We ran r2SCAN+rVV10 on Cu(HSeO<sub>3</sub>)<sub>2</sub> in No. 14 and found that its vibrational entropy (50 K) is 23 J/(mol K), its vibrational entropy (100 K) is 65 J/(mol K), its vibrational entropy (200 K) is 144 J/(mol K), its vibrational entropy (298 K) is 208 J/(mol K), its vibrational entropy (600 K) is 352 J/(mol K) and its vibrational entropy (1000 K) is 475 J/(mol K). When La6NiGe2S14 in P3 is calculated with r²SCAN, the vibrational entropy (50 K) is 74 J/(mol K), the vibrational entropy (100 K) is 239 J/(mol K), the vibrational entropy (200 K) is 524 J/(mol K), the vibrational entropy (298 K) is 727 J/(mol K), the vibrational entropy (600 K) is 1109 J/(mol K) and the vibrational entropy (1000 K) is 1398 J/(mol K). We ran r2SCAN+U on SrNi<sub>2</sub>TeO<sub>6</sub> in No. 146 and found that its vibrational entropy (50 K) is 12 J/(mol K), its vibrational entropy (100 K) is 47 J/(mol K), its vibrational entropy (200 K) is 127 J/(mol K), its vibrational entropy (298 K) is 197 J/(mol K), its vibrational entropy (600 K) is 347 J/(mol K) and its vibrational entropy (1000 K) is 469 J/(mol K). We ran r²SCAN on Na2WO4 in Fd-3m and found that its vibrational entropy (50 K) is 12.6 J/(mol K), its vibrational entropy (100 K) is 44.1 J/(mol K), its vibrational entropy (200 K) is 108.5 J/(mol K), its vibrational entropy (298 K) is 158.9 J/(mol K), its vibrational entropy (600 K) is 263.9 J/(mol K) and its vibrational entropy (1000 K) is 348.6 J/(mol K). As measured, it has a standard entropy of 161 J/(mol K) (cubic, 298 K). When InGaS<sub>3</sub> in No. 36 is calculated with r2SCAN+rVV10, the vibrational entropy (50 K) is 16.5 J/(mol K), the vibrational entropy (100 K) is 48.5 J/(mol K), the vibrational entropy (200 K) is 106.5 J/(mol K), the vibrational entropy (298 K) is 149.0 J/(mol K), the vibrational entropy (600 K) is 231.5 J/(mol K) and the vibrational entropy (1000 K) is 294.5 J/(mol K). We ran r2SCAN+rVV10 on NaBa3TaS6 in R-3c and found that its vibrational entropy (50 K) is 47 J/(mol K), its vibrational entropy (100 K) is 138 J/(mol K), its vibrational entropy (200 K) is 283 J/(mol K), its vibrational entropy (298 K) is 382 J/(mol K), its vibrational entropy (600 K) is 568 J/(mol K) and its vibrational entropy (1000 K) is 706 J/(mol K). We ran r²SCAN on Ba<sub>3</sub>(PO<sub>4</sub>)<sub>2</sub> in No. 166 and found that its vibrational entropy (50 K) is 31 J/(mol K), its vibrational entropy (100 K) is 96 J/(mol K), its vibrational entropy (200 K) is 205 J/(mol K), its vibrational entropy (298 K) is 290 J/(mol K), its vibrational entropy (600 K) is 474 J/(mol K) and its vibrational entropy (1000 K) is 628 J/(mol K). Measurements on it find a standard entropy of 85.1 cal/(mol K). We ran r²SCAN on ZnSe<sub>2</sub>O<sub>5</sub> in No. 60 and found that its vibrational entropy (50 K) is 15.2 J/(mol K), its vibrational entropy (100 K) is 52.8 J/(mol K), its vibrational entropy (200 K) is 124.0 J/(mol K), its vibrational entropy (298 K) is 180.8 J/(mol K), its vibrational entropy (600 K) is 300.8 J/(mol K) and its vibrational entropy (1000 K) is 397.6 J/(mol K). When Ba<sub>3</sub>NiTa<sub>2</sub>O<sub>9</sub> in No. 164 is calculated with r2SCAN+U, the vibrational entropy (50 K) is 27 J/(mol K), the vibrational entropy (100 K) is 98 J/(mol K), the vibrational entropy (200 K) is 238 J/(mol K), the vibrational entropy (298 K) is 351 J/(mol K), the vibrational entropy (600 K) is 584 J/(mol K) and the vibrational entropy (1000 K) is 768 J/(mol K). When Zn<sub>2</sub>TeSe in No. 156 is calculated with r2SCAN+rVV10, the vibrational entropy (50 K) is 23.6 J/(mol K), the vibrational entropy (100 K) is 61.2 J/(mol K), the vibrational entropy (200 K) is 118.0 J/(mol K), the vibrational entropy (298 K) is 155.2 J/(mol K), the vibrational entropy (600 K) is 223.6 J/(mol K) and the vibrational entropy (1000 K) is 274.0 J/(mol K). We ran r²SCAN on NaBa4Ru3O12 in P63mc and found that its vibrational entropy (50 K) is 46 J/(mol K), its vibrational entropy (100 K) is 146 J/(mol K), its vibrational entropy (200 K) is 334 J/(mol K), its vibrational entropy (298 K) is 482 J/(mol K), its vibrational entropy (600 K) is 792 J/(mol K) and its vibrational entropy (1000 K) is 1036 J/(mol K). We ran r²SCAN on Ba(OH)Cl in No. 62 and found that its vibrational entropy (50 K) is 14.8 J/(mol K), its vibrational entropy (100 K) is 41.6 J/(mol K), its vibrational entropy (200 K) is 83.6 J/(mol K), its vibrational entropy (298 K) is 112.8 J/(mol K), its vibrational entropy (600 K) is 171.2 J/(mol K) and its vibrational entropy (1000 K) is 216.4 J/(mol K). We ran r²SCAN on MgTiNi<sub>2</sub>Sb<sub>2</sub> in No. 122 and found that its vibrational entropy (50 K) is 10.8 J/(mol K), its vibrational entropy (100 K) is 47.4 J/(mol K), its vibrational entropy (200 K) is 121.2 J/(mol K), its vibrational entropy (298 K) is 174.0 J/(mol K), its vibrational entropy (600 K) is 274.8 J/(mol K) and its vibrational entropy (1000 K) is 349.8 J/(mol K). When La<sub>2</sub>MgRuO<sub>6</sub> in No. 148 is calculated with r²SCAN, the vibrational entropy (50 K) is 17 J/(mol K), the vibrational entropy (100 K) is 59 J/(mol K), the vibrational entropy (200 K) is 146 J/(mol K), the vibrational entropy (298 K) is 219 J/(mol K), the vibrational entropy (600 K) is 373 J/(mol K) and the vibrational entropy (1000 K) is 496 J/(mol K). We ran r²SCAN on RbAsF<sub>6</sub> in No. 148 and found that its vibrational entropy (50 K) is 38.4 J/(mol K), its vibrational entropy (100 K) is 86.4 J/(mol K), its vibrational entropy (200 K) is 161.6 J/(mol K), its vibrational entropy (298 K) is 219.2 J/(mol K), its vibrational entropy (600 K) is 341.6 J/(mol K) and its vibrational entropy (1000 K) is 439.2 J/(mol K). Measurements on it find a standard entropy of 224.5 J/(mol K) (298.15 K, adiabatic calorimetry). When VSF3 in P21/c is calculated with r2SCAN+U, the vibrational entropy (50 K) is 11.0 J/(mol K), the vibrational entropy (100 K) is 36.5 J/(mol K), the vibrational entropy (200 K) is 86.0 J/(mol K), the vibrational entropy (298 K) is 125.0 J/(mol K), the vibrational entropy (600 K) is 203.5 J/(mol K) and the vibrational entropy (1000 K) is 265.5 J/(mol K).